| compound | symmetry | method | remark | ΔHf [eV atom⁻¹] | measured |
|---|---|---|---|---|---|
| Ca3Sn4Se7 (calcium tin selenide) | #139 | r2SCAN+rVV10 | - | -1.24 | - |
| ThNi3Al2 | Cmmm | r2SCAN+rVV10 | - | -0.56 | - |
| Y2PtAs (yttrium platinum arsenide) | #63 | r2SCAN+rVV10 | - | -1.48 | - |
| RhBO3 | #167 | DFT-r2SCAN | - | -1.76 | - |
| T-YTaO4 | #88 | r2SCANh | - | -3.57 | YTaO4 (M' monoclinic, P2/c): formation enthalpy = -2067 kJ/mol (powder, 298 K, oxide melt solution calorimetry with literature oxide enthalpies) |
| LaScSe3 (lanthanum scandium selenide) | #63 | DFT-r2SCAN | - | -2.17 | - |
| ZnInN (zinc indium nitride) | #129 | r2SCAN+rVV10 | - | 0.02 | - |
| LaMn2Si2 (lanthanum manganese silicide) | #139 | DFT-r2SCAN | - | -0.63 | - |
| RbBiS2 (rubidium bismuth sulfide) | #166 | r2SCAN+rVV10 | - | -0.93 | - |
| NaRhGeO4 | #62 | DFT-r2SCAN | - | -1.57 | - |
| FrRaBiThO6 | #131 | DFT-r2SCAN | - | -2.44 | - |
| La-Al compound La3Al | #59 | DFT-r2SCAN | - | -0.23 | - |
| Ti3B4N | #166 | DFT-r2SCAN | - | -1.27 | - |
| Zn2NbOCl6 | #12 | r2SCAN+rVV10 | - | -1.69 | - |
| chalcopyrite BeSiAs2 | - | DFT-r2SCAN | - | -0.30 | - |
| MgGeN2 | R3m | DFT-PBEsol | - | -0.48 | - |
| Ca2Pd8As | P4/mmm | DFT-r2SCAN | - | -0.55 | - |
| BaAu2Se2 (barium gold selenide) | #141 | r2SCAN+rVV10 | - | -0.97 | - |
| K4H3I | Pm-3m | PET-OMAD-S (machine-learned potential) | - | -0.44 | - |
| HfVMoC2 (hafnium vanadium molybdenum carbide) | #160 | DFT-PBE | doubtful: it includes the strain energy of another functional's geometry | -0.49 | - |
| Ba10V6O25 (barium vanadium oxide) | #174 | DFT-r2SCAN | - | -3.10 | - |
| BaBeSbH | P3m1 | DFT-PBE | - | -0.62 | - |
| Tl2MnPdF6 | I4/mmm | r2SCAN+U | - | -2.10 | - |
| CaRhGeH | P4/nmm | DFT-r2SCAN | - | -0.77 | - |